{"formula": "SrIrPd2Ga4", "sg": "#166", "xc": "DFT-r2SCAN", "distance to the convex hull [meV/atom]": 100, "atomisation energy per atom [eV/atom]": 4.14, "electronic DOS g(EF) [per eV per atom]": 0.46, "γ_band [mJ/(mol K²)]": 8.64, "theoretical density [g cm⁻³]": 8.67, "heat of formation with spin-orbit effects included [eV/atom]": -0.571}
{"formula": "Au3InSn2", "sg": "I4/mmm", "xc": "DFT-r2SCAN", "distance to the convex hull [meV/atom]": 57, "atomisation energy per atom [eV/atom]": 3.33, "electronic DOS g(EF) [per eV per atom]": 0.42, "γ_band [mJ/(mol K²)]": 5.88, "theoretical density [g cm⁻³]": 11.34, "heat of formation with spin-orbit effects included [eV/atom]": -0.125}
{"formula": "SrCaGa4", "sg": "Imm2", "xc": "DFT-r2SCAN", "distance to the convex hull [meV/atom]": 43, "atomisation energy per atom [eV/atom]": 3.10, "electronic DOS g(EF) [per eV per atom]": 0.17, "γ_band [mJ/(mol K²)]": 2.40, "theoretical density [g cm⁻³]": 5.06}
{"formula": "MnIn2TiO6", "sg": "#146", "xc": "r²SCAN+U", "S_vib(50 K) [J/(mol K)]": 11, "S_vib(100 K) [J/(mol K)]": 46, "S_vib(200 K) [J/(mol K)]": 127, "S_vib(298 K) [J/(mol K)]": 197, "S_vib(600 K) [J/(mol K)]": 350, "S_vib(1000 K) [J/(mol K)]": 472}
{"formula": "NaCl-type ErP", "xc": "DFT-r2SCAN", "distance to the convex hull [meV/atom]": 0.0, "electronic DOS g(EF) [per eV per atom]": 0.08, "γ_band [mJ/(mol K²)]": 0.38, "theoretical density [g cm⁻³]": 7.48, "experiment": "density 7.472 g/cm³ (X-ray)"}
{"formula": "NiCu6", "sg": "#2", "xc": "PBEsol+DMFT", "Sommerfeld coefficient γ [mJ/(mol K²)]": 8.638}
{"formula": "(La2O3)0.681(SiO2)0.319 glass", "xc": "r²SCAN+rVV10", "remark": "a learned potential made the glass", "vibrational entropy at 300 K [k_B per atom]": 2.92, "E_ZPE [meV/atom]": 59.6}
{"formula": "TiRu3", "sg": "#221", "xc": "DFT-r2SCAN", "softest optical mode frequency at q = 0 (negative if unstable) [1/cm]": 133.5, "average linear thermal expansion coefficient at 300 K [ppm/K]": 10.26, "mode-averaged Grüneisen parameter at T = 300 K": 2.852, "heat capacity Cp at 300 K [J/(mol K)]": 100.92, "S(298.15 K) [J/(mol K)]": 143.20}
{"formula": "delafossite PdCoO2", "xc": "PET-OMAD-S (machine-learned potential)", "S(298.15 K) [J/(mol K)]": 64.88}
{"formula": "Ti2RhPd5", "sg": "Pbam", "xc": "DFT-r2SCAN", "distance to the convex hull [meV/atom]": 5, "atomisation energy per atom [eV/atom]": 5.07, "electronic DOS g(EF) [per eV per atom]": 0.45, "γ_band [mJ/(mol K²)]": 8.48, "theoretical density [g cm⁻³]": 10.37}
{"formula": "Cd4OS3", "sg": "#31", "xc": "DFT-r2SCAN", "S_vib(50 K) [J/(mol K)]": 48.0, "S_vib(100 K) [J/(mol K)]": 109.6, "S_vib(200 K) [J/(mol K)]": 208.0, "S_vib(298 K) [J/(mol K)]": 276.8, "S_vib(600 K) [J/(mol K)]": 409.6, "S_vib(1000 K) [J/(mol K)]": 509.6}
{"formula": "MgAg2GeS4", "sg": "#82", "xc": "DFT-PBEsol", "softest optical mode frequency at q = 0 (negative if unstable) [1/cm]": 29.06, "average linear thermal expansion coefficient at 300 K [ppm/K]": 4.294, "mode-averaged Grüneisen parameter at T = 300 K": 0.483, "heat capacity Cp at 300 K [J/(mol K)]": 181.12, "S(298.15 K) [J/(mol K)]": 269.28}
{"formula": "Co3AgAl4", "sg": "#156", "xc": "PBEsol+DMFT", "Sommerfeld coefficient γ [mJ/(mol K²)]": 53.856}
{"formula": "SrNiCuAl5", "sg": "Imm2", "xc": "DFT-r2SCAN", "distance to the convex hull [meV/atom]": 0.0, "atomisation energy per atom [eV/atom]": 3.96, "electronic DOS g(EF) [per eV per atom]": 0.26, "γ_band [mJ/(mol K²)]": 4.96, "theoretical density [g cm⁻³]": 4.07}
{"formula": "amorphous Zr42Hf25Ti25Ta8 oxide", "xc": "r²SCAN+rVV10", "remark": "a learned potential made the glass", "vibrational entropy at 300 K [k_B per atom]": 2.25, "E_ZPE [meV/atom]": 70.5}
{"formula": "ScPdSn", "sg": "P-62m", "xc": "DFT-r2SCAN", "distance to the convex hull [meV/atom]": 69, "atomisation energy per atom [eV/atom]": 4.61, "electronic DOS g(EF) [per eV per atom]": 0.59, "γ_band [mJ/(mol K²)]": 4.17, "theoretical density [g cm⁻³]": 7.54, "heat of formation with spin-orbit effects included [eV/atom]": -0.808}
{"formula": "FeGa4Al", "sg": "#140", "case": "[110] axis strained uniaxially by +2%", "xc": "PBEsol+DMFT", "Sommerfeld coefficient γ [mJ/(mol K²)]": 15.792}
{"formula": "Cu2AuSn4", "sg": "#166", "xc": "DFT-r2SCAN", "distance to the convex hull [meV/atom]": 35, "atomisation energy per atom [eV/atom]": 3.48, "electronic DOS g(EF) [per eV per atom]": 0.34, "γ_band [mJ/(mol K²)]": 5.60, "theoretical density [g cm⁻³]": 8.94, "heat of formation with spin-orbit effects included [eV/atom]": -0.012}
{"formula": "Cu8Co", "sg": "#139", "xc": "PBEsol+DMFT", "Sommerfeld coefficient γ [mJ/(mol K²)]": 64.863}
{"formula": "Rb2CO3", "sg": "P21/c", "xc": "DFT-r2SCAN", "CV at 50 K [J/(mol K)]": 48.6, "CV at 100 K [J/(mol K)]": 79.8, "CV at 200 K [J/(mol K)]": 97.8, "CV at 298 K [J/(mol K)]": 108.6, "CV at 600 K [J/(mol K)]": 130.2, "CV at 1000 K [J/(mol K)]": 141.0, "experiment": "heat capacity 118 J/(mol K) (298.15 K, evaluated compilation)"}
{"formula": "CrTi3Se8", "sg": "#166", "xc": "r²SCAN+rVV10", "distance to the convex hull [meV/atom]": 20, "atomisation energy per atom [eV/atom]": 4.47, "electronic DOS g(EF) [per eV per atom]": 0.32, "γ_band [mJ/(mol K²)]": 8.9, "theoretical density [g cm⁻³]": 5.16}
{"formula": "Nb6MnGa2", "sg": "#189", "xc": "DFT-r2SCAN", "distance to the convex hull [meV/atom]": 68, "atomisation energy per atom [eV/atom]": 5.47, "electronic DOS g(EF) [per eV per atom]": 0.73, "γ_band [mJ/(mol K²)]": 15.57, "theoretical density [g cm⁻³]": 8.28}
{"formula": "Ba3Pb2BiO9", "sg": "#2", "xc": "DFT-r2SCAN", "distance to the convex hull [meV/atom]": 0.0, "atomisation energy per atom [eV/atom]": 4.59, "electronic DOS g(EF) [per eV per atom]": 0.07, "γ_band [mJ/(mol K²)]": 2.6, "theoretical density [g cm⁻³]": 8.14, "heat of formation with spin-orbit effects included [eV/atom]": -1.887}
{"formula": "La2MnRh4Ge3", "sg": "P-4m2", "xc": "DFT-r2SCAN", "distance to the convex hull [meV/atom]": 0.0, "atomisation energy per atom [eV/atom]": 5.34, "electronic DOS g(EF) [per eV per atom]": 0.57, "γ_band [mJ/(mol K²)]": 13.4, "theoretical density [g cm⁻³]": 8.60}
{"formula": "V2PdAuS4", "sg": "#149", "xc": "PBEsol+DMFT", "Sommerfeld coefficient γ [mJ/(mol K²)]": 14.776}
{"formula": "C14 YOs2", "xc": "DFT-r2SCAN", "distance to the convex hull [meV/atom]": 0.0, "atomisation energy per atom [eV/atom]": 7.12, "electronic DOS g(EF) [per eV per atom]": 1.00, "γ_band [mJ/(mol K²)]": 7.11, "theoretical density [g cm⁻³]": 14.54, "heat of formation with spin-orbit effects included [eV/atom]": -0.357, "experiment": "Sommerfeld coefficient 11.1 mJ/(mol K²) (from the heat capacity, on a polycrystal), formation enthalpy -74.4 kJ/mol (powder, direct synthesis calorimetry at 1473 K)"}
{"formula": "ordered Ta1.5Nb0.5Os", "sg": "#65", "xc": "DFT-r2SCAN", "distance to the convex hull [meV/atom]": 31, "atomisation energy per atom [eV/atom]": 8.14, "electronic DOS g(EF) [per eV per atom]": 0.29, "γ_band [mJ/(mol K²)]": 2.07, "theoretical density [g cm⁻³]": 17.1, "heat of formation with spin-orbit effects included [eV/atom]": -0.398}
{"formula": "HfTiZnIn", "sg": "P4mm", "xc": "PBEsol+DMFT", "Sommerfeld coefficient γ [mJ/(mol K²)]": 12.796}
{"formula": "La8GeBi3Te4", "sg": "#166", "xc": "r²SCAN+rVV10", "distance to the convex hull [meV/atom]": 12, "atomisation energy per atom [eV/atom]": 5.05, "electronic DOS g(EF) [per eV per atom]": 0.44, "γ_band [mJ/(mol K²)]": 16.5, "theoretical density [g cm⁻³]": 6.99, "heat of formation with spin-orbit effects included [eV/atom]": -1.568}
{"formula": "MnCoNi2", "sg": "#123", "xc": "DFT-r2SCAN", "distance to the convex hull [meV/atom]": 51, "atomisation energy per atom [eV/atom]": 4.44, "electronic DOS g(EF) [per eV per atom]": 0.50, "γ_band [mJ/(mol K²)]": 4.72, "theoretical density [g cm⁻³]": 8.41}
{"formula": "SnNi2Se3", "sg": "#164", "xc": "PBEsol+DMFT", "Sommerfeld coefficient γ [mJ/(mol K²)]": 11.124}
{"formula": "Sc2Rh2Zn", "sg": "#71", "xc": "DFT-r2SCAN", "distance to the convex hull [meV/atom]": 95, "atomisation energy per atom [eV/atom]": 4.90, "electronic DOS g(EF) [per eV per atom]": 0.52, "γ_band [mJ/(mol K²)]": 6.15, "theoretical density [g cm⁻³]": 6.95}